Measured properties

ZnCu (Pm-3m, Z = 1, quoted from ICSD) | measured | unit cell volume 25.91 Å³, or 12.95 Å³ per atom
SrSi2 (I41/amd, 12 atoms per cell, diffraction) | measured | unit cell volume 271.5 Å³, or 22.63 Å³ per atom
Cd3SiO5 (P4/nmm, Z = 2, X-ray diffraction) | measured | unit cell volume 231.4 Å³, or 12.86 Å³ per atom
SrNi2P2O8 (P-1, Z = 2, diffraction) | measured | unit cell volume 299.1 Å³, or 11.50 Å³ per atom